Calculated properties

Ni3Fe2Sb(PO4)6 (R3) was studied in r²SCAN+U, where its magnetisation μ0M equals 0.14 T and its spin polarisation at the Fermi level equals 100 %. Ni2GaGe3 (C2221) was studied in r²SCAN, where its Ni 3d PDOS at EF (states/eV/Ni atom) equals 0.27, its Ga 4s PDOS at EF (states/eV/Ga atom) equals 0.067, its Ga 4p PDOS at EF (states/eV/Ga atom) equals 0.11, its Ge 4s PDOS at EF (states/eV/Ge atom) equals 0.055 and its Ge 4p PDOS at EF (states/eV/Ge atom) equals 0.14. The Ag_Ge defect in LiNbO3-type ZnGeO3 (R3c) (1 out of 8) was studied in r²SCAN, where its total spin moment per cell equals 0.999 μ_B and its maximum local spin moment equals 0.389 μ_B. GaCrTe3 (P21/m) was studied in r²SCAN+rVV10, where its Ga-site Vzz equals 6.25 ×10²¹ V/m², its EFG asymmetry parameter η at the Ga site equals 0.69, its magnitude of the Ga quadrupole coupling constant equals 25.9 MHz, its highest-frequency Ga NQR line equals 13.9 MHz, its Cr-site Vzz equals 2.75 ×10²¹ V/m² and its EFG asymmetry parameter η at the Cr site equals 0.40. CoPt5Bi (P4/mmm) was studied in r²SCAN, where its Co 3d PDOS at EF (states/eV/Co atom) equals 0.71, its Pt 5d PDOS at EF (states/eV/Pt atom) equals 0.54, its Bi 6s PDOS at EF (states/eV/Bi atom) equals 0.087 and its Bi 6p PDOS at EF (states/eV/Bi atom) equals 0.27. Within r²SCAN+rVV10, a film of SiO2(101) [I-42d] on Ba5Nb4O15(0001) is found to have a d_min (film–substrate) of 2.71 Å. Within HSE06, RbNaGeF6 (P312) is found to have a computed Eg^dir of 8.459 eV. Ca3Ru4Ge4 (I-43m) was studied in r²SCAN, where its enthalpy of formation equals -0.56 eV atom⁻¹. Within r²SCAN, Nb3AsTe3 (P63/m) is found to have a modulus of elasticity in shear of 47.7 GPa, a tensile modulus of 117 GPa, a negative ratio of transverse to axial strain of 0.23, a density of 7.16 g cm⁻³, a hydrostatic bulk modulus of 71.6 GPa and a universal anisotropic index of 0.27. a film of rhombohedral InSe(0001) on CuGaSe2(101) was studied in r²SCAN+rVV10, where its ideal work of separation equals 0.192 J m-2, its d_min (film–substrate) equals 2.54 Å and its interface dipole equals -0.297 eV. C10H22Cl6Ga2Se2 (P-1) was studied in r²SCAN+rVV10, where its electron effective mass me* at 20° to [1−10] equals 1.1 m_0, its electron effective mass me* at 21° to [11−1] equals 1.4 m_0 and its electron effective mass me* at 9° to [101] equals 1.8 m_0. Within r²SCAN, WAl2 (P6422) is found to have a W 5d PDOS at EF (states/eV/W atom) of 1.38 and an Al 3p PDOS at EF (states/eV/Al atom) of 0.31. P-type carriers in BaSr2As4 (Fdd2) was studied in HSE06 + spin-orbit coupling, where its Seebeck coefficient S at T = 900 K and doping concentration 1e+18 cm⁻³ equals 497 μV K⁻¹, its Seebeck coefficient S at T = 900 K and doping concentration 1e+19 cm⁻³ equals 547 μV K⁻¹, its Seebeck coefficient S at T = 900 K and doping concentration 1e+20 cm⁻³ equals 352 μV K⁻¹ and its Seebeck coefficient S at T = 900 K and doping concentration 1e+21 cm⁻³ equals 158 μV K⁻¹. Ba2CaOsN4 (Pmmn) was studied in r²SCAN, where its average QTAIM atomic volume of Ba equals 26.0 Å³, its average QTAIM atomic volume of Ca equals 14.4 Å³, its average QTAIM atomic volume of Os equals 16.3 Å³ and its average QTAIM atomic volume of N equals 17.3 Å³. Within r²SCAN, Cu3Au12In (P4/mmm) is found to have a n(In 5p) per atom summed over filled states of 2.4 and an EF-referenced center of mass of the occupied In 5p partial DOS of -4.44 eV. C18H10F12I2N2 (P-1) was studied in r²SCAN+rVV10, where its ΔE_hull equals 317 meV atom⁻¹, its cohesive energy per atom equals 4.79 eV atom⁻¹, its density equals 2.40 g cm⁻³ and its DFT+SOC formation energy equals -0.579 eV atom⁻¹. Within r²SCAN, Cr12BP3 (P1) is found to have an average volume per atom of 12.3 A^3/atom. NaLaZnTe3 (Cmcm) was studied in r²SCAN+rVV10, where its average volume per atom equals 32.2 A^3/atom. Within r²SCAN, R8 Ge (R-3) is found to have an average volume per atom of 20.9 A^3/atom. In experiments on Ge (Fd-3m), the volume is 22.63 Å³/atom (diffraction). RbCdYF6 (P312) (keeping the RbCdBiF6 lattice) was studied in r²SCAN+D3(BJ)-ATM, where its average high-frequency dielectric constant equals 1.951, its direction-averaged n(0) equals 1.397 and its birefringence n∥ − n⊥ relative to the optic axis equals -0.065. Cs3InGa8 (I-4m2) was studied in r²SCAN, where its electron effective mass mn* (density of states) equals 0.68 m_0, its conduction-band effective DOS at 300 K equals 1.4e+19 cm^-3, its energy separation between the two lowest conduction bands equals 0.48 eV, its hole effective mass mp* equals 0.22 m_0, its hole DOS mass mdh equals 1.9 m_0 and its NV (300 K) equals 6.6e+19 cm^-3. HfNiB4 (Pbam) was studied in r²SCAN, where its ε1 at 633 nm equals 1.3 and its imaginary relative permittivity (2nk) at 633 nm equals 15. Within r²SCAN+U, SrEuVO2Br2 (I4mm) is found to have an electron effective mass mn* (density of states) of 0.67 m_0, a conduction-band effective DOS at 300 K of 1.4e+19 cm^-3, a CB1–CB2 separation within the CBM spin channel of 0.23 eV, an energy of the opposite-spin conduction band minimum above the CBM of 0.24 eV, a hole effective mass mp* of 43 m_0 and a hole DOS mass mdh of 13 m_0. Within r²SCAN, Ag3VO4 (P213) is found to have a net magnetic moment μ of 0.00 μB/atom.